First-principles data

Task: estimate the DFT (r2SCAN) result for orthorhombic Y<sub>5</sub>FeAg<sub>2</sub> (space group Pbam, #55).
Answer: ħω_p 2.05 eV, v<sub>F</sub>,rms 2.23 ×10⁵ m/s, electrical resistivity times electron MFP 28.2 ×10⁻¹⁶ Ω m², minimum plasma frequency 1.49 eV, largest principal plasma frequency 2.55 eV and figure of merit ρλ along the optimal transport axis 19.3 ×10⁻¹⁶ Ω m²

Task: estimate the DFT (r2SCAN) result for Pt3Cu12Au (space group P4/mmm).
Answer: density of states at the Fermi energy including spin-orbit interaction 0.31 per eV per atom

Q: What does r2SCAN+rVV10 give for orthorhombic K<sub>2</sub>CuCrSe<sub>4</sub> (space group Fddd, #70)?
A: The abs(C<sub>Q</sub>) for Cu is 14.6 MHz, the Cu NQR frequency ν<sub>NQR</sub> (highest line) is 7.38 MHz, the chromium electric field gradient (V<sub>zz</sub>) is 1.25 ×10²¹ V/m², the chromium electric field gradient (EFG) asymmetry parameter is 0.34, the abs(C<sub>Q</sub>) for Cr is 4.52 MHz and the Cr NQR frequency ν<sub>NQR</sub> (highest line) is 2.30 MHz.

Task: estimate the PET-OMAD-S (machine-learned potential) result for InAlO3 (space group R3m).
Answer: lowest optical phonon frequency at Γ (imaginary shown as negative) 180.9 cm^-1, isotropic average of the lattice thermal conductivity tensor at room temperature 26.80 W/(m K), lattice thermal conductivity κ<sub>⊥</sub> (normal to c) at room temperature 28.94 W/(m K), lattice contribution to the c-axis thermal conductivity at room temperature 22.54 W/(m K) and orientation-averaged phonon thermal conductivity at room temperature for isotopically pure material 26.85 W/(m K)

Task: estimate the DFT-PBEsol result for orthorhombic FeAs<sub>2</sub> (space group Pnnm, #58) (remark: without LO-TO splitting).
Answer: highest Γ-point phonon frequency 342 cm^-1

Task: estimate the DFT (r2SCAN) result for hexagonal LaY<sub>2</sub>Ni<sub>6</sub> (space group P6/mmm, #191).
Answer: K<sub>0</sub> 104 GPa

Task: estimate the WC result for InSH (space group P-6m2).
Answer: E<sub>form</sub> 0.08 eV/atom

Q: What does revPBE give for monoclinic Li<sub>3</sub>NiCoMnO<sub>6</sub> (space group C2, #5) (remark: in its own antiferromagnetic order)?
A: The total magnetic moment per atom is 0.00 μ_B/atom.

Q: What does DFT (r2SCAN) give for tetragonal Ta<sub>3</sub>Mo<sub>2</sub>Ir (space group P4/mmm, #123)?
A: The optical absorption per unit volume of a small spherical particle in water between 400 and 700 nm is 11 μm²/μm³ and the optical absorption per unit volume of a small spherical particle in water between 700 and 1350 nm is 3.1 μm²/μm³.

Q: What does DFT (r2SCAN) give for rhombohedral YScS<sub>2</sub> (space group R3m, #160)?
A: The interband contribution to ε<sub>2</sub> at 0.5 eV is 32, the interband contribution to ε<sub>2</sub> at 0.75 eV is 53, the interband contribution to ε<sub>2</sub> at 1 eV is 37, the interband contribution to ε<sub>2</sub> at 1.25 eV is 34, the interband contribution to ε<sub>2</sub> at 1.5 eV is 23 and the interband contribution to ε<sub>2</sub> at 2 eV is 6.3.

Task: estimate the DFT (r2SCAN) result for hexagonal Mg<sub>3</sub>Au (space group P6<sub>3</sub>/mmc, #194).
Answer: percent change in lattice parameter a per 1% change in volume 0.33 and linear strain along c (%) per 1% increase in volume 0.33

Task: estimate the DFT-PBEsol result for a neutral vacant Sn site (site 2 of 3) in trigonal AuCu<sub>5</sub>Sn<sub>3</sub>Bi<sub>3</sub> (space group P3m1, #156) (36-atom cell).
Answer: electronic density of states near the Fermi level (within about 0.4 eV) 0.383 states/eV per atom

Q: What does DFT (r2SCAN) give for monoclinic Ta<sub>2</sub>O<sub>2</sub>N (space group P2<sub>1</sub>/m, #11) (no spin)?
A: The ρ is 11.53 g cm⁻³, the cohesive energy (E<sub>coh</sub>) is 7.40 eV/atom and the total density of states (TDOS) at E<sub>F</sub> is 0.023 per eV per atom.

Task: estimate the DFT (r2SCAN) result for orthorhombic Ti<sub>6</sub>RuRh<sub>5</sub> (space group Immm, #71).
Answer: L* (CIELAB colour) 73, a* 1, CIE 1976 b* coordinate -4 and CIE 1976 a,b chroma 4

Task: estimate the r2SCAN+rVV10 result for the 121Sb Mössbauer resonance in monoclinic InSbSe<sub>4</sub> (space group P2/m, #10).
Answer: Sb isomer shift relative to InSb 0.98 mm/s, e²qQ for Sb 1.47 mm/s, antimony electric field gradient (V<sub>zz</sub>) -3.34 ×10²¹ V/m² and antimony electric field gradient (EFG) asymmetry parameter 0.08

Q: What does r2SCAN+SOC give for Fe2WAl (space group P4/mmm)?
A: The orbital moment per Fe atom (M ∥ c) is 0.077 μ_B and the μ<sub>orb</sub> of Fe (spins ∥ a) is 0.083 μ_B.

Q: What does DFT-PBEsol give for the monoclinic Fr<sub>2</sub>Na<sub>3</sub>Br<sub>5</sub>(010) surface (space group C2/m, #12) (9.3 Å film)?
A: The calculated minimum direct band gap is 3.614 eV.

Task: estimate the DFT (r2SCAN) result for MgMoO4 (space group P2/c).
Answer: K<sub>0</sub> 130 GPa

Task: estimate the DFT (r2SCAN) result for tetragonal BaAuGa<sub>2</sub>Sn (space group I4mm, #107).
Answer: shear modulus μ 23.1 GPa, Young's modulus 61.1 GPa, Poisson's ratio 0.32, ρ 7.96 g cm⁻³, hydrostatic bulk modulus 57.7 GPa and Ranganathan–Ostoja-Starzewski anisotropy index 0.24

Task: estimate the r2SCAN+rVV10 with HSE06 band edges result for a N-for-S substitution in hexagonal Cs<sub>2</sub>Ni<sub>3</sub>S<sub>4</sub> (space group P6<sub>3</sub>/mmc, #194) (site 4e at 0 0 0.15).
Answer: ZPL position for hole capture by a center of charge -1 1.43 eV, E<sub>rel</sub> (h⁺ capture at q = -1) 0.26 eV, mean energy of the phonons coupled to hole capture by a centre of charge -1 18 meV, lower bound on the Huang–Rhys factor S for hole capture in charge state -1 14.4, classical nonradiative hole-trapping barrier (defect charge -1 before capture) 1.35 eV and PL band maximum ħω_max for radiative capture of a VBM hole in charge state -1 1.18 eV

In experiments on W (Im-3m), the bulk modulus is 311 GPa (bcc, single crystal, 300 K, adiabatic).
Q: What does DFT-PBEsol give for W (space group Im-3m)?
A: The K<sub>0</sub> is 326 GPa.

In experiments on IrTe2 (P-3m1), the plasma energy is 4.84 eV (single crystal, in the basal plane, 300 K, reflectance) and the plasma energy is 4.84 eV (roughly, in the basal plane, at 300 K, by optical reflectance, on a single crystal).
Task: estimate the DFT (r2SCAN) result for IrTe2 (space group P-3m1).
Answer: plasma energy ħω_p along a 5.2 eV and ω<sub>p</sub> (E ∥ c) 3.7 eV

Task: estimate the DFT (r2SCAN) result for orthorhombic IrAlSi (space group Pmn2<sub>1</sub>, #31).
Answer: average Bader charge of Ir -2.97 e, average Bader charge of Al 2.06 e and average Bader charge of Si 0.91 e

Q: What does r2SCAN+U give for Tl2AgCo3F12 (space group R-3m)?
A: The E<sub>form</sub> is -2.05 eV/atom.

Q: What does PET-OMAD-S (machine-learned potential) give for monoclinic TiTa<sub>2</sub>Nb<sub>4</sub> (space group C2/m, #12)?
A: The lowest optical phonon frequency at Γ (imaginary shown as negative) is 77.47 cm^-1.

Q: What does r2SCAN+SOC give for positive charge carriers (holes) in orthorhombic Ca<sub>3</sub>SnH<sub>2</sub> (space group Cmcm, #63) (remark: The undoped crystal's own electrons and holes change the coefficient by 10 μV/K or more up to 10¹⁹ per cm³ at 600 K and up to 10²⁰ at 900 K, and the second set's often at heavier doping and lower temperature too. Those values, of which some even have their sign reversed, hang on the gap, and on giving electrons and holes the same relaxation time. r2SCAN usually makes a gap too narrow. HSE06 gives these bands a gap of 0.51 eV)?
A: The highest power factor normalised by the relaxation time at room temperature with a Seebeck coefficient of magnitude no less than 100 microvolts per K is 4.9 ×10¹⁰ W/(m K² s).

Task: estimate the hybrid DFT (HSE06) result for orthorhombic NaPdPu<sub>2</sub>S<sub>4</sub> (space group Cmcm, #63).
Answer: calculated energy gap for one spin direction 2.18 eV

Task: estimate the r2SCAN with HSE06 band edges result for a Zn-on-Ga antisite in tetragonal AgZn<sub>2</sub>GaSe<sub>4</sub> (space group I-42m, #121) (remark: further charges may be stable).
Answer: acceptor ionization energy (-/0) 0.19 eV and charge-state transition level (-/0) under the CBM 1.65 eV

Task: estimate the DFT (r2SCAN) result for SrTcO3 (space group Pnma) (at 300 K).
Answer: a-axis phonon thermal conductivity κ<sub>ph</sub> 5.4 W/(m K), lattice thermal conductivity along [010] 4.4 W/(m K) and κ<sub>lat</sub> (c axis) 5.0 W/(m K)

Task: estimate the r2SCAN+rVV10 result for cubic Yb(110)/tetragonal CdZnTe<sub>2</sub>(100) [zincblende (110)].
Answer: smallest cross-interface atomic separation 3.02 Å and interfacial dipole -0.999 eV

Task: estimate the DFT (r2SCAN) result for the monoclinic La<sub>3</sub>YW<sub>4</sub>B<sub>16</sub>(001) surface (space group Pm, #6).
Answer: γ<sub>surf</sub> 2.13 J m⁻²

Q: What does DFT (r2SCAN) give for V12AlAs3 (space group Pmmm)?
A: The ħω_p is 2.63 eV, the v<sub>F</sub>,rms is 1.74 ×10⁵ m/s, the electrical resistivity times electron MFP is 14.4 ×10⁻¹⁶ Ω m², the minimum plasma frequency is 2.48 eV, the largest principal plasma frequency is 2.85 eV and the figure of merit ρλ along the optimal transport axis is 13.5 ×10⁻¹⁶ Ω m².